Ni2SnTe2 in P63/mmc
functional: r2SCAN+rVV10
remark: metallic, and in good metals electrons carry most of the heat
B/G: 2.18
speed of longitudinal sound waves: 3.44 km s⁻¹
transverse acoustic velocity: 1.83 km s⁻¹
average acoustic velocity: 2.05 km s⁻¹
Debye temp.: 222 K
glass limit of κ_lat: 0.53 W/(m·K)

As2SeS2 in R-3m
functional: HSE06 + SOC
intrinsic σ/τ at 600 K: 0.00018 ×10¹⁸ per Ω m s
intrinsic σ/τ at 900 K: 0.014 ×10¹⁸ per Ω m s

Ge2Y2S5 in P-3m1
functional: rVV10
incompressibility: 43 GPa

K3PaPu2S6 in C2/m
functional: r2SCAN+rVV10
DOS at the Fermi level (SOC included): 0.62 per eV per atom

VMoIr6 in P-6m2
functional: r²SCAN
resistivity × MFP, worst axis: 11.9 ×10⁻¹⁶ Ω m²

TaVO4 in P42, temperature: 300
functional: r2SCAN+U
r2SCAN+U BTE 4ph share of heat-carrying phonon scattering at T = 300 K: 5.4 %
phonon mean free path at 50% cumulative lattice thermal conductivity at 300 K (BTE, r2SCAN+U): 69.3 nm

Pb2CdSnTe4 in P4mm
functional: PET-OMat-S (machine-learned potential)
lowest optical-branch frequency at the BZ center (negative for an imaginary mode): -39.06 cm-1

cinnabar (HgS) in P3221
functional: G0W0 with spin-orbit coupling
computed band gap: 2.3 eV
observed: band gap 2.0 eV